DFT results

* AlYCO in P6_3mc: HSE06 hybrid DFT calculated band gap 2.20 eV
* Al3P2Sb in Cm, on the lattice of Ga3P2Sb: r2SCAN meta-GGA calculated band gap 0.86 eV
* Cs2KAt3 in P-3m1: r²SCAN+rVV10 calculated band gap 3.58 eV
* ZrHf2S2Se4 in C2/m, -3% biaxial strain in the (001) plane, other dimensions held: r²SCAN+D3(BJ) calculated band gap 0.49 eV
* SnTi2S2SeTe3 in P1: HSE06+D3(BJ) calculated band gap 0.00 eV
* Al2Cu4CrTi in P4/mmm: r2SCAN meta-GGA calculated band gap 0.00 eV
* Ti4FeAu3 in P4/mmm, +1.5% biaxial strain in the (110) plane, other dimensions held: TM calculated band gap 0.00 eV
* AuCuNi6 in P2/c, 2 + 2 superlattice: DFT-LDA calculated band gap 0.00 eV
* Ga4NP3(11-20) surface in P3m1, 9.2 Å film: DFT (PBEsol) calculated band gap 1.03 eV
* HfGeSeTe3 in Cmc2_1: r2SCAN meta-GGA calculated band gap 0.66 eV
* Sn4Ti5Hf in P4/m, +1.5% biaxial strain in the (001) plane: HSE06 hybrid DFT calculated band gap 0.00 eV
* Bi2TmCs3Se6 in C2/m: HSE06 hybrid DFT (remark: 4f levels left out) calculated band gap 2.34 eV
* β1-AlCu3 in Fm-3m, +1% uniaxial strain along [111]: HSE06 hybrid DFT calculated band gap 0.00 eV
* K2NiF4-type ZrBa2O4, -1% uniaxial strain along [100]: GLLB-SC calculated band gap 5.96 eV
* AgPtPd2 in R-3m: r2SCAN meta-GGA calculated band gap 0.00 eV
* Mo10Na6O33 in P-1: HSE06 hybrid DFT calculated band gap 4.39 eV
* AlFrH2 in Cmcm: HSE06 hybrid DFT calculated band gap 1.33 eV
* WYbRa2O6 in Fm-3m: HSE06 hybrid DFT calculated band gap 0.71 eV
* Sc6GeS4 in Cmcm: HSE06 hybrid DFT calculated band gap 0.00 eV
* NiS2C2N2 in C2/m: HSE06 hybrid DFT calculated band gap 2.95 eV; vs observed: band gap 2.5 eV (powder, diffuse reflectance)
* ZnBeTeSe in Pmc2_1: r2SCAN meta-GGA calculated band gap 2.03 eV
* HfP2Se6 in R3: HSE06 hybrid DFT calculated band gap 2.41 eV
* Mn6S4SeTe in Cm, +0.5% uniaxial strain along [001]: HSE06 hybrid DFT (remark: not the ground state) calculated band gap 1.35 eV
* MoAs2 in C2/m, at 20 GPa: DFT (PBEsol) calculated band gap 0.00 eV; vs observed: MoAs2 (C2/m) at ambient pressure: band gap 0 eV (a metal, no gap)
* GaSF in Pnnm, ultrathin sheet, 4 layers: rVV10 calculated band gap 2.82 eV
* ScBaSiF in P4/nmm, +1.5% biaxial strain in the (100) plane: HISS (remark: doubtful: the k-points may have missed a band edge, or a crossing of bands) calculated band gap 1.53 eV
* ZnSn0.5Si0.5P2 in I-42d, random alloy: HSE06 hybrid DFT calculated band gap 1.95 eV
* Al6Zn4AgMg in C2/m: vdW-DF2 calculated band gap 0.00 eV
* PuK2I4Br2 in C2/m: HSE06 hybrid DFT calculated band gap 1.45 eV
* Zn4Mg3CdSe8 in P3m1: r2SCAN meta-GGA calculated band gap 1.76 eV
* Hf2SSe3 in P-1: r²SCAN+rVV10 calculated band gap 0.80 eV; vs observed: Hf2SSe3 (alloy, P-3m1): band gap 1.35 eV (300 K, optical absorption edge)
* Ni2Ba2Ge in R-3m: r²SCAN+rVV10 calculated band gap 0.00 eV